Reported measurements

formula, source, unit-cell volume [Å³]
"LiHg (B2, Pm-3m, 2 atoms per cell)", measured, 35
"CaGeO3 (Pnma, 20 atoms per cell, single crystal, 295 K, single-crystal X-ray diffraction)", measured, 206
"ZnB2Ir2 (I4/mmm, Z = 2, diffraction)", measured, 111
"CsZrUTe5 (Pmma, Z = 2, 153 K, diffraction)", measured, 547
"Ti6Ge5 (Ibam, 44 atoms per cell, diffraction)", measured, 704
"Y3Al5O12 (garnet, Ia-3d, 160 atoms per cell, 298 K)", measured, 1730
"Li2AgPb (F-43m, Z = 4, diffraction)", measured, 298
"NaCeGa4Se8 (Fddd, Z = 16, 293 K, diffraction)", measured, 5680
"La3Sn5 (Cmcm, Z = 4, structure refinement)", measured, 914
"C7H10O3 (P-1, Z = 2, 294 K, diffraction)", measured, 376
"KP2WO8 (P21/c, 48 atoms per cell, 293 K, diffraction)", measured, 688
"CaPC2O9 (Pna21, Z = 8, 293 K, diffraction)", measured, 1630
"Nb3Sb (Pm-3n, 8 atoms per cell, diffraction)", measured, 146
"Tb2CoGa8 (Ho2CoGa8 type, P4/mmm, Z = 1)", measured, 197
"LiCa4(BN2)3 (Im-3m, Z = 2, X-ray diffraction)", measured, 360
"EuOs4Sb12 (filled skutterudite, Im-3, Z = 2)", measured, 809
"CaTl (B2, Pm-3m, 2 atoms per cell)", measured, 57
"PrScO3 (Pnma, 20 atoms per cell, 298 K, diffraction)", measured, 260
"RbMnF3 (cubic, Pm-3m, 5 atoms per cell, X-ray diffraction)", measured, 77
"Fe (Im-3m, 2 atoms per cell, diffraction)", measured, 24
"BaMnV2Ag2O8 (P-3, 14 atoms per cell, diffraction)", measured, 195
"K2S (C1 (fluorite or antifluorite type), Fm-3m, Z = 4)", measured, 402
"TiO (fcc, Fm-3m, 8 atoms per cell, 298 K)", measured, 73
"CeFe4Sb12 (filled skutterudite, Im-3, Z = 2, polycrystal, 5.5e+21 carriers per cm³, 298 K)", measured, 765
"B4CCl6O (R3m, hexagonal axes, Z = 3, 292 K, diffraction)", measured, 817
"Ho (P63/mmc, 2 atoms per cell, diffraction)", measured, 62
"MnZn2SiH2O6 (P21/c, Z = 4, diffraction)", measured, 509
"H16C6NCl (P31c, Z = 2, 120 K, diffraction)", measured, 413
"Pr2O3 (P-3m1, 5 atoms per cell, powder X-ray diffraction)", measured, 77
"Ca2TiSiO6 (Fm-3m, 40 atoms per cell, 298 K, synchrotron powder X-ray diffraction)", measured, 407
"LiNbO3 (R3c, Z = 6, hexagonal axes)", measured, 318
"CrSi (B20 (FeSi type), P213, 8 atoms per cell, X-ray diffraction)", measured, 99